DFT results

Q: What does DFT-PBEsol give for beta-Li3N (+1.5% strain applied along the [1-100] axis)?
A: The longitudinal speed of sound in a polycrystal is 8.620 km/s, the transverse speed of sound in a polycrystal is 5.168 km/s and the elastic Debye temperature is 834.3 K.
In the lab, unstrained Li3N (alpha, hexagonal, P6/mmm) shows a Debye temperature of 670 K (single crystal, calorimetric, heat-pulse relaxation calorimetry).

Task: estimate the DFT-r2SCAN result for LuAlF6 (space group P4_2/mcm, tetragonal).
Answer: formation energy -4.05 eV per atom

Task: estimate the DFT-r2SCAN result for Fe2MnAl (space group Fm-3m).
Answer: largest atomic moment 2.70 μB, magnetisation 1.79 T, size of the spin polarisation at Fermi level 41 % and lead of parallel spins over the best other order 15 meV per magnetic atom
Experiment gives it a saturation moment per atom of 0.3425 μB (2 K, spontaneous magnetization).

Task: estimate the DFT-PBEsol result for rock-salt BaS (biaxially strained by -0.8% in the (110) plane) (remark: without LO-TO splitting).
Answer: highest zone-center phonon 158 cm⁻¹
Experiment gives unstrained BaS (Fm-3m) a highest zone-centre phonon of 150 cm⁻¹ (infrared reflection TO mode).

Q: What does DFT-r2SCAN give for TiAl3-type TaGa3?
A: The longitudinal speed of sound in a polycrystal is 5.030 km/s, the transverse speed of sound in a polycrystal is 2.954 km/s and the elastic Debye temperature is 390.6 K.

Q: What does DFT-r2SCAN give for UO3 (space group Pm-3m)?
A: The density is 6.69 g/cm³, the energy above competing phases is -71 meV/atom and the cohesive energy is 6.72 eV/atom.
Experimentally, it has a density of 6.7 g/cm³ (δ, cubic).

Q: What does DFT-PBE give for a (11-20) slab of CuPt-ordered In0.5Ga0.5As (space group R3m, rhombohedral) (8.3-Å-thick slab)?
A: The computed smallest direct gap is 1.034 eV.
Experimentally, bulk In0.5Ga0.5As (alloy, F-43m) has a band gap of 0.81 eV.

Task: estimate the a learned potential, harmonic, on a structure that the potential relaxed and DFT didn't result for CuSiB6 (space group Cmce, orthorhombic) (element: Cu).
Answer: lowest optical phonon at Γ (negative if imaginary) by a learned potential -34 cm⁻¹, highest phonon at Γ without the LO shift by a learned potential 991 cm⁻¹, lowest phonon among the waves that double the cell (negative if imaginary) by a learned potential -34 cm⁻¹, most imaginary phonon (negative, or 0 if there is none) by a learned potential -34 cm⁻¹ and top of the phonon spectrum by a learned potential 991 cm⁻¹